triclinic Ca2MnTaO6 (P-1, triclinic) / r2SCAN+U / Pugh ratio (K/G): 2.02 / compressional wave velocity: 6.86 km/s / S-wave velocity VS: 3.74 km/s / Debye sound velocity vD: 4.18 km/s / Debye temperature θD: 546 K / minimal lattice thermal conductivity (k_min): 1.5 W/(m K)
tetragonal YCu2GaSi (I4mm, tetragonal) / r²SCAN / bandwidth of hyperbolic dispersion: 0.00 eV / avg. Im ε_inter for λ from 800 to 2500 nm: 18
orthorhombic NaBa2Cu3O6 (Fmmm, orthorhombic) / r2SCAN shifted to the HSE06 gap / refractive index at 589 nm for light polarized along a: 2.22 / refractive index n along [010] at λ = 589 nm: 2.48 / index of refraction along c at a wavelength of 589 nm: 2.39
rhombohedral Co4Ag (R-3m, rhombohedral) / PBEsol / theoretical density: 9.672 g/cm3 / nearest-neighbor distance averaged over all atoms: 2.432 angstrom / lattice parameter a: 2.556 angstrom / lattice parameter c: 31.27 angstrom / average bond length from Ag to its 12 closest atoms: 2.652 angstrom
orthorhombic CuSbS (Pnma, orthorhombic) / r²SCAN / calculated SOC-corrected band gap: 0.00 eV
monoclinic ScAgZn11 (C2/m, monoclinic) / r²SCAN / EFG Vzz (Sc): -0.35 ×10²¹ V/m² / Sc-site field-gradient asymmetry parameter: 0.77 / magnitude of e²qQ/h at the Sc site: 1.87 MHz / highest ν_NQR(Sc): 0.375 MHz / EFG Vzz (Ag): 2.36 ×10²¹ V/m² / Ag-site field-gradient asymmetry parameter: 0.79
monoclinic AgZn3F8 (Cm, monoclinic) / r²SCAN / calculated ∂Eg/∂(ln V): 0.98 eV / fractional change in magnetic moment per fractional change in volume: -0.06
orthorhombic LaIrAl4 (Cmcm, orthorhombic) / r²SCAN / bulk modulus B: 90 GPa
WReO6, nanosheet / LDA+U / electronic density of states near the Fermi level (within about 0.2 eV): 0.331 states/eV per atom
triclinic C6H9BrN2O6P2 (P-1, triclinic) / r2SCAN+rVV10 / V/N: 10.7 Å^3/atom; vs measured: volume = 10.99 Å³/atom (100 K, diffraction)
hexagonal La3CdAlS7 (P63, hexagonal), T/K = 600 / r²SCAN / cutoff frequency for 50% of the phonon heat transport: 34 1/cm / cutoff frequency for 90% of the phonon heat transport: 83 1/cm
tetragonal magnesium germanium arsenide (MgGeAs2) (I-42d, tetragonal) / PBEsol / V/N: 24.6 Å^3/atom
orthorhombic Gd3InO6 (Cmc21, orthorhombic) / r²SCAN / Gd RMS displacement per axis at 0 K: 0.031 angstrom / In RMS displacement per axis at 0 K: 0.036 angstrom / O RMS displacement per axis at 0 K: 0.056 angstrom
tetragonal Ag2Cu3(100) surface (P4/mmm, tetragonal), 4.2 Å thin film / LDA / work function Φ: 4.65 eV
trigonal MnAl2Sb2Te (P3m1, trigonal), gap: HSE06, wavelength: 248, thickness: 500 / r2SCAN+rVV10 with independent particles and HSE06's gap, where absorption reaches 1 per μm (remark: by direct transitions alone, 0.28 eV above the indirect gap) / E(α = 1 μm⁻¹): 2.15 eV
InAl7N8 (Cm), electrons / HSE06 with spin–orbit coupling / S (600 K, doping 1e+18 cm⁻³): -427 μV K⁻¹ / S (600 K, doping 1e+19 cm⁻³): -235 μV K⁻¹ / S (600 K, doping 1e+20 cm⁻³): -82 μV K⁻¹
Sr8AgIn2 (C2/m) / r²SCAN / shortest Sr–In distance: 3.39 angstrom / shortest Sr–Ag distance: 3.45 angstrom
amorphous Si2N2O, interstitial O, mean over sites / HSE06 (remark: this method failed its lab check in oxides; a learned potential made the glass; the carrier often lies away from the defect) / (+/0) thermodynamic transition level above the valence band edge: 0.66 eV / (+/0) thermodynamic transition level below the conduction band edge: 4.03 eV
cubic TiFeCoIn (F-43m, cubic) / r²SCAN / Pugh ratio (K/G): 1.75 / compressional wave velocity: 5.40 km/s / S-wave velocity VS: 3.08 km/s / Debye sound velocity vD: 3.42 km/s / Debye temperature θD: 419 K / minimal lattice thermal conductivity (k_min): 1.1 W/(m K)
Ga27As26N (F-43m) / r2SCAN shifted to the HSE06 gap / refractive index extrapolated to infinite wavelength: 3.35 / electronic contribution to the dielectric constant: 11.2 / index of refraction at 589 nm: 3.71 / direct absorption onset at α = 1 μm⁻¹: 0.60 eV / calculated E_onset − Eg: 0.03 eV / direct absorption onset at α = 10 μm⁻¹: 2.50 eV
monoclinic KInP2S7 (C2, monoclinic) / r²SCAN (remark: signs depend on the cell's orientation) / SHG tensor component d22: -9.58 pm/V / SHG tensor component d16: -6.17 pm/V / SHG tensor component d14: -5.86 pm/V / SHG tensor component d23: 1.51 pm/V
hexagonal Hf3Ru3SiP2 (P-62m, hexagonal) / r²SCAN / formation energy: -1.14 eV atom⁻¹
orthorhombic ordered Hf0.5Zr2.5AlN (Amm2, orthorhombic) / PET-OMAD-S (machine-learned potential) / V/N: 17.0 Å^3/atom
Mg2ZnTe3 (Cc), Fe on Mg's site, site 4a at 0 0.08 0, in the growth that favours it most / r2SCAN+rVV10 with HSE06 band edges (remark: further charges may be stable) / energy of defect formation with the Fermi level at the gap centre: 0.51 eV
CuAs2O6 (P-1), -2.4% uniaxial strain along [010] / HSE06+D3 / maximum distance from Cu to its first-shell neighbors: 2.003 angstrom / mean transverse normal strain: 0.638 %
rhombohedral KGa(CO3)2 (R-3, rhombohedral) / r²SCAN / formation energy relative to the convex hull: 0.0 meV per atom / cohesive energy (E_coh): 5.37 eV atom⁻¹ / theoretical density: 3.20 g/cm3
rhombohedral KCa3(CO3)4 (R32, rhombohedral) / r²SCAN / formation energy: -2.18 eV atom⁻¹
NaCl-type indium monotelluride / r2SCAN+rVV10 / plasma frequency for light polarized along a: 6.77 eV / plasma energy along the b direction: 6.77 eV / ħω_p,c: 6.77 eV / max. eigenvalue of the ωp tensor: 6.77 eV
tetragonal AgCu2TaS4 (P-42m, tetragonal), T/K = 300 / r²SCAN / median free path of the heat carriers: 130 nm / median heat-carrier speed: 1.8 km/s / median τ of heat-carrying phonons: 54 ps
rhombohedral Ta6C3N (R3, rhombohedral) / r²SCAN / calculated SOC-corrected band gap: 0.00 eV
orthorhombic TiPdAu2 (Pmmn, orthorhombic) / r²SCAN / bulk modulus B: 173 GPa
PuCoC2 (Amm2) / r²SCAN / density of states at the Fermi level with spin-orbit coupling: 0.70 per eV per atom